At the r2SCAN+U level, triclinic Np₂La₃O₁₀ [P1̄] shows a heat of formation of -3.54 eV per atom.
At the r²SCAN level, Hf6MnTe2 [P-62m] shows a heat of formation of -0.39 eV per atom.
At the optB88-vdW level, monoclinic AuBaSi₂P₃ [P2₁/m] (remark: doubtful: it includes the strain energy of another functional's geometry) shows a heat of formation of -0.49 eV per atom.
According to PET-OMat-S (machine-learned potential), rhombohedral Ag₃Cs₃P₂ [R3̄m] has a heat of formation of -0.34 eV per atom.
At the r²SCAN level, GdMg [P4/mmm] shows a heat of formation of -0.10 eV per atom.
At the r²SCAN level, triclinic PdSi₃As₂ [P1] shows a heat of formation of -0.17 eV per atom.
According to r2SCAN+rVV10, trigonal IrCuRb₂Cl₆ [P3̄m1] has a heat of formation of -1.37 eV per atom.
At the PET-MAD-S 1.6 (machine-learned potential) level, hexagonal AlAgY [P6̄2m] shows a heat of formation of -0.47 eV per atom.
At the r²SCAN level, orthorhombic Rh₂LaSrO₆ [Pmn2₁] shows a heat of formation of -2.12 eV per atom.
At the r²SCAN level, orthorhombic ZrSc₂N₃ [Immm] shows a heat of formation of -2.15 eV per atom.
In the lab, TeBiI (P3m1) shows a formation enthalpy of -82.58 kJ/mol (298 K, EMF data of Aliev and Babanly 2008). At the r2SCAN+rVV10 level, trigonal TeBiI [P3m1] shows a heat of formation of -0.54 eV per atom.
At the r²SCAN level, BaLaLuRuSiO3 [P4/nmm] shows a heat of formation of -2.60 eV per atom.
According to r²SCAN, Ni14GaAs [P4/mmm] has a heat of formation of -0.08 eV per atom.
At the DFT-LDA level, monoclinic Al₂Rb₂AsP [P2/c] (2 + 2 superlattice) (remark: doubtful: it includes the strain energy of another functional's geometry) shows a heat of formation of -0.49 eV per atom.
As measured, NaAs (P212121) has a formation enthalpy of -96.2 kJ/mol (single crystal, 298.15 K). At the HSE level, NaAs [P212121] shows a heat of formation of -0.44 eV per atom.
According to r2SCAN+rVV10, orthorhombic RbCs₅O [Immm] has a heat of formation of -0.51 eV per atom.